DFT results

PBE+U predicts that LiFeAl10O17 (space group R3m) has a maximum site-projected spin moment of 4.270 μB.

r2SCAN+rVV10 predicts that SnZnSr (space group P6<sub>3</sub>/mmc, No. 194) has a D<sub>calc</sub> of 5.43 g/cm3, a signed distance to the hull of all other phases (positive above) of -41 meV/atom, a crystal binding energy relative to isolated atoms of 2.99 eV/atom and a total density of states (TDOS) at E<sub>F</sub> of 0.13 per eV per atom.

DFT (PBE) gives CaTiO3 (space group P4mm) (on the lattice of PbTiO3) a static k value of 20.1. Measurements on unstrained CaTiO3 (Pnma) find a static permittivity of 160 (ceramic, microwave frequency).

EAM (force field) gives TiTaCu2 (space group Fm-3m) an incompressibility of 140 GPa.

r2SCAN+U+rVV10 gives WCl<sub>4</sub> (space group P2<sub>1</sub>/c, No. 14) (remark: the magnetic order is undecided) a largest site-resolved magnetic moment of 1.21 μB, a volume magnetization μ<sub>0M</sub> of 0.00 T and a ferromagnetic stabilization energy relative to the lowest competing magnetic order of 0.0 meV per magnetic atom.

DFT (PBEsol) gives AlRu<sub>2</sub>Mo (space group P4/mmm, No. 123) a D<sub>calc</sub> of 9.725 g/cm3, an average nearest-neighbor distance of 2.622 Å, a lattice parameter a of 4.287 Å, a lattice constant c of 3.021 Å and a mean distance d<sub>avg</sub> of the 8 nearest atoms from the Mo site of 2.622 Å.

DFT (r2SCAN) gives full-Heusler SnTiCo<sub>2</sub> a net magnetic moment μ of 0.50 μB per atom. In experiments on SnTiCo2 (Fm-3m), the saturation moment per atom is 0.49 μB.

DFT (PBEsol) gives ZnSiN<sub>2</sub> (space group R-3m, No. 166) (+1.5% uniaxial strain along [1-100]) an atomic volume of 8.6 Å³ per atom.